First-principles data

Task: estimate the r2SCAN meta-GGA result for SnCo₅Sc₂Si₂ in P4/mbm.
Answer: states at the Fermi level 0.33 per eV per atom

Task: estimate the r2SCAN meta-GGA result for Aurivillius-phase Ti₃Bi₂La₂O₁₂.
Answer: electrons per atom (filled shells, La 5d) 1.1, band centre from the valence band top (filled shells, La 5d) -2.71 eV, electrons per atom (filled shells, La 4f) 0.2, band centre from the valence band top (filled shells, La 4f) -1.65 eV, electrons per atom (filled shells, Bi 6s) 1.8 and band centre from the valence band top (filled shells, Bi 6s) -8.46 eV

Q: What does r2SCAN meta-GGA give for Cu₂K₂GeS₄ in P2/c?
A: The gap slope with pressure is 68.4 meV/GPa, the computed gap slope with log volume is -2.54 eV, the computed least direct gap slope with log volume is -2.46 eV and the hydrostatic bulk modulus is 37.1 GPa.

Q: What does HSE06 hybrid DFT give for NiAs-type scandium monotelluride (-2% equibiaxial strain in (11-20))?
A: The lowest optical phonon at the zone centre (negative if imaginary) is 125.8 cm⁻¹.

Q: What does PET-MAD-S 1.6 (machine-learned potential) give for MoTa₂Nb in Fm-3m?
A: The energy of formation is -0.08 eV per atom.

Q: What does GFN1-xTB (tight binding) give for InAl4P2As3 in Imm2?
A: The volume is 22.3 Å³ per atom.

Task: estimate the r²SCAN + SOC result for p-type conduction in Al₄ThC₄ in I4/m (remark: The undoped crystal's own electrons and holes change the coefficient by 10 μV/K or more up to 10¹⁹ per cm³ at 300 K, up to 10²⁰ at 600 K and up to 10²⁰ at 900 K, and the second set's often at heavier doping and lower temperature too. Those values, of which some even have their sign reversed, hang on the gap, and on giving electrons and holes the same relaxation time. r2SCAN usually makes a gap too narrow. HSE06 gives these bands a gap of 0.35 eV).
Answer: Seebeck coefficient at 300 K (doping 1e+18 per cm³) -86 μV/K, Seebeck coefficient at 300 K (doping 1e+19 per cm³) 233 μV/K, Seebeck coefficient at 300 K (doping 1e+20 per cm³) 173 μV/K and Seebeck coefficient at 300 K (doping 1e+21 per cm³) 67 μV/K

Task: estimate the r²SCAN+rVV10 result for ErNdRb₂Te₄ in P2/m.
Answer: electron density of states mass 1.0 m_e, effective density of conduction states at 300 K 2.5e+19 per cm³, distance to the next conduction band 0.03 eV, hole mass 0.53 m_e, hole density of states mass 1.0 m_e and effective density of valence states at 300 K 2.7e+19 per cm³

Task: estimate the r²SCAN+rVV10 result for AsS2 in P-1.
Answer: elastic constant (C11) 28.1 GPa, elastic constant (C12) 7.1 GPa, elastic constant (C13) 7.5 GPa, elastic constant (C22) 20.1 GPa, elastic constant (C23) 10.8 GPa and elastic constant (C33) 60.1 GPa

Task: estimate the r2SCAN meta-GGA result for thallium dichromate (Tl₂Cr₂O₇) in R3m.
Answer: largest atomic moment 2.04 μB, magnetisation 0.37 T, size of the spin polarisation at Fermi level 94 % and lead of parallel spins over the best other order 6 meV per magnetic atom

Q: What does r2SCAN meta-GGA give for SrO in P63/mmc?
A: The elastic constant (C11) is 98.3 GPa, the elastic constant (C12) is 78.8 GPa, the elastic constant (C13) is 40.9 GPa, the elastic constant (C33) is 162 GPa and the elastic constant (C44) is 44.6 GPa.

Task: estimate the r2SCAN meta-GGA result for Al₂Ni₃Nb in P4/mmm.
Answer: resistivity times mean free path along worst axis 11.8 ×10⁻¹⁶ Ω m²

Task: estimate the r²SCAN+rVV10 result for BiTeBr in P3m1.
Answer: electron mass (in the ab plane) 0.17 m_e and electron mass (along c) 0.79 m_e
As measured, BiTeBr (P3m1) has an electron mass of 0.16 m_e (in the basal plane, Shubnikov-de Haas oscillations).

Task: estimate the HSE06 hybrid DFT result for Zn substituting for Cu next to a vacant Cu site in cuprite (cuprous oxide).
Answer: binding energy (positive if they attract) (Zn_Cu(+1) + v_Cu(-1) → Zn_Cu–v_Cu(0)) 1.52 eV

Q: What does r²SCAN and r²SCAN+rVV10 give for TiAg₂Cs₂S₄ in P4₂/mcm?
A: The static permittivity is 7.5.

Task: estimate the r2SCAN meta-GGA result for CaY2Rh9 in R-3m.
Answer: plasma frequency 3.62 eV, rms Fermi velocity 2.97 ×10⁵ m/s, resistivity times mean free path 12.3 ×10⁻¹⁶ Ω m², lowest plasma frequency 2.93 eV, highest plasma frequency 3.92 eV and resistivity times mean free path along best axis 11.3 ×10⁻¹⁶ Ω m²

Q: What does r2SCAN meta-GGA give for SnZr₆Si₂ in I4/mcm?
A: The density is 6.49 g/cm³, the energy above competing phases is 47 meV/atom, the cohesive energy is 5.90 eV/atom and the states at Fermi level is 0.47 per eV per atom.

Task: estimate the r²SCAN+rVV10 with HSE06 band edges result for the H interstitial in SnBa₃TeS₄ in Cmcm (growth conditions most conducive to defect formation).
Answer: formation energy with Fermi level in mid gap 1.60 eV

Task: estimate the r2SCAN meta-GGA result for Sc₄CS₂ in R-3m.
Answer: density 3.46 g/cm³, energy above competing phases 66 meV/atom, cohesive energy 5.69 eV/atom and states at Fermi level 0.24 per eV per atom

Task: estimate the r²SCAN+rVV10 with HSE06 band edges result for the SnSe(111) (Cmcm)/trigonal TiS₂(0001) interface.
Answer: valence offset (film less substrate) 0.19 eV and conduction offset (film less substrate) 0.07 eV

Q: What does r2SCAN meta-GGA give for AgCuY₄ in P4/mmm?
A: The mean Bader charge (Y) is 0.97 e, the mean Bader charge (Cu) is -1.82 e and the mean Bader charge (Ag) is -1.73 e.

Task: estimate the RPA+ on HSE06's orbitals result for migration of the C interstitial in bulk 2H-tungsten diselenide (charge state 0) (remark: The program warned of gap_may_close; this method missed its lab check).
Answer: migration barrier (within the (0 0 1) plane) 1.75 eV

Task: estimate the GFN1-xTB (tight binding) result for CuAg₄Cl₅ in R3m.
Answer: mean electron mass 0.81 electron masses

Q: What does r²SCAN+D3(BJ) give for C₆H₁₄N₂ in P2₁/c (+1.5% equibiaxial strain in (001))?
A: The computed band gap is 4.90 eV.

Task: estimate the r2SCAN meta-GGA result for AlCuGeSe₄ in I-4.
Answer: hole Frohlich coupling 0.460, hole polaron binding 15 meV and mean longitudinal polar phonon 33 meV

Q: What does r²SCAN+rVV10 give for C11H8F7N2O3PS in Pc?
A: The energy above hull is 275 meV/atom, the cohesive energy is 4.88 eV/atom and the density is 2.02 g/cm³.

Task: estimate the r2SCAN meta-GGA result for Ge on Si's site in amorphous SiO2 (mean over sites, Fermi level at the valence band's top, against Ge and Si) (remark: the same calculation in HSE06 failed its lab check; a learned potential made the glass).
Answer: formation energy (charge 0) 3.96 eV, formation energy (charge -1) 9.69 eV and formation energy (charge -2) 15.22 eV

Task: estimate the r2SCAN meta-GGA result for Cu₁₀Ni₂Ca in Fmmm.
Answer: mean Bader basin volume (Ca) 12.4 Å³, mean Bader basin volume (Ni) 12.3 Å³ and mean Bader basin volume (Cu) 12.8 Å³

Q: What does r2SCAN meta-GGA give for a dilute Sb dopant in 211 MAX phase AlTi₂C (remark: it replaces Al)?
A: The heat of solution at saturation is -0.66 eV and the change of volume is 0.9 Å³ per solute atom.

Q: What does r2SCAN meta-GGA give for SnY₃N in Pm-3m?
A: The volume is 22.0 Å³ per atom.

Q: What does HSE06 hybrid DFT give for Mo₂SrBa₃O₉ in P-3m1?
A: The computed least direct gap is 1.31 eV.

Q: What does PET-OMAD-S+D3(BJ) (machine-learned potential) give for a nanosheet of MoWS₂Te₂ in P2/m (1-layer-thick film)?
A: The cleavage energy is 0.95 J/m².